* LiIr₂B in P4/mmm, #123: r²SCAN E_f 0.08 eV/atom
* MnV₃Sb₂(PO₄)₆ in P1, #1: r²SCAN+U Mn 3d orbital occupancy per atom 5.2, Mn 3d-band center vs. VBM (occupied states) -2.27 eV, V 3d orbital occupancy per atom 3.0, V 3d-band center vs. VBM (occupied states) -3.00 eV, Sb 5s orbital occupancy per atom 1.7, Sb 5s-band center vs. VBM (occupied states) -7.75 eV
* NaGdTe4 in P4/nbm: r²SCAN+rVV10 magnitude of the spin contribution to the gadolinium magnetic moment in the presence of SOC 7.04 μ_B
* Nb₃CrMn₂ in P4/mmm, #123: r²SCAN with spin–orbit coupling spin magnetisation 0.10 T
* magnesium oxide (100)/silver indium telluride (001): r²SCAN+rVV10 with HSE06 band edges valence-band offset (MgO minus AgInTe₂) -0.78 eV, conduction-band offset (MgO minus AgInTe₂) 5.12 eV
* HfPd₃ in Pm3̄m, #221: HISS theoretical band gap 0.00 eV
* Ba₂LuSi₂O₂Se₄F₃ in P4/mmm, #123: an estimate of Ce³⁺'s light (PBEsol ΔSCF and a learned potential's force constants) estimated ΔE_Stokes(Ce³⁺) 0.25 eV, estimated FWHM of each of the two Ce³⁺ emission bands at 300 K 194 meV
* BaLaMgRuO₆ in I4̄, #82: r²SCAN theoretical band gap 1.19 eV
* CaZrZn2 in P4/mmm: r²SCAN bare conduction-electron plasma energy Ep 3.69 eV, minimum unscreened ħω_p over polarizations 2.33 eV, first (lowest) plasmon energy 13.24 eV, percentage of solar radiation absorbed by an opaque slab 47 %, visible transmittance T_vis at a film thickness of 10 nm 25 %, width of the photon-energy range with hyperbolic dispersion 0.05 eV
* V₆ReOs in P4/mmm, #123: r²SCAN wavelength of the reflectance dip 440 nm, reflectivity at the dip 53 %
* CuHgCr₄S₈ in F4̄3m, #216: r²SCAN volume 18.3 Å³/atom
* SrFe₂O₄ in Imma, #74: r²SCAN E_f -1.87 eV/atom
* Co₂(TeO₃)F₂ in Pnma, #62: r²SCAN+U average spin moment ms per Co site including the moments it induces 3 μ_B
* In4GaPSb4 in R3m: GGA-PBEsol Debye temperature derived from elastic moduli 214.2 K
* (Al₂O₃)₀.₄₈₁(SiO₂)₀.₁₉₃(HfO₂)₀.₁₇₈(SrO)₀.₁₄₈ glass: r²SCAN+rVV10 (remark: a learned potential made the glass) harmonic lattice specific heat CV at 100 K 0.197 J g⁻¹ K⁻¹, harmonic lattice specific heat CV at 150 K 0.314 J g⁻¹ K⁻¹, harmonic lattice specific heat CV at 200 K 0.414 J g⁻¹ K⁻¹, harmonic lattice specific heat CV at 250 K 0.495 J g⁻¹ K⁻¹, harmonic lattice specific heat CV at 300 K 0.559 J g⁻¹ K⁻¹, harmonic lattice specific heat CV at 400 K 0.648 J g⁻¹ K⁻¹
* Mn₂OF₃ in Imma, #74: r²SCAN+U effective hole mass along the crystallographic c axis 1.1 m₀, b-axis hole effective mass 4.1 m₀, mh* (∥ a) 4.7 m₀
* LaMg₂Ni₉(101̄4) slab in R3̄m, #166: r²SCAN surface energy σ 1.78 J/m²
* MoS2 on ZrSSe: r²SCAN+rVV10 with HSE06 band edges (remark: this method failed a lab check: barrier for holes) valence-band offset (ZrSSe minus MoS₂) -0.0755 eV
* Y₅AlTe₄ in I4/m, #87: r²SCAN+rVV10 ε2^inter(0.5 eV) 17, ε2^inter(0.75 eV) 7.8, ε2^inter(1 eV) 8.1, ε2^inter(1.25 eV) 11, ε2^inter(1.5 eV) 12, ε2^inter(2 eV) 8.5
* Ba₂SnTe₂S₂ in P2₁/m, #11, at T = 300 K: r²SCAN+rVV10 a-axis phonon thermal conductivity κph 0.71 W/(m K), κL along b 0.78 W/(m K), lattice thermal conductivity κl in the c direction 0.78 W/(m K)
* Na₂CoU₂(C₂O₄)₆·4H₂O in P1̄, #2: r²SCAN+U Pugh's ratio B/G 2.13, longitudinal speed of sound 4.54 km/s, transverse sound velocity 2.44 km/s, average speed of sound 2.72 km/s, Debye temperature 364 K, minimum lattice thermal conductivity 1.1 W/(m K)
* beta-Ga₂O₃ in C2/m, #12, carbon–calcium defect pair (CO–CaGa): HSE metastable transition level ε(0/-1) measured from the VBM 3.99 eV, metastable transition level ε(0/-1) measured down from the CBM 0.19 eV, metastable transition level ε(-1/-2) measured from the VBM 3.37 eV, metastable transition level ε(-1/-2) measured down from the CBM 0.81 eV
* RbSe in P31m, #157, cesium dopant on a rubidium site (CsRb) (site 1 of 2), substituted fraction x = 1/18: GGA-PBEsol substitution energy -0.04 eV
* Na₂CeScSe₄ in P2/m, #10: r²SCAN+rVV10 net magnetization 0.12 μB per atom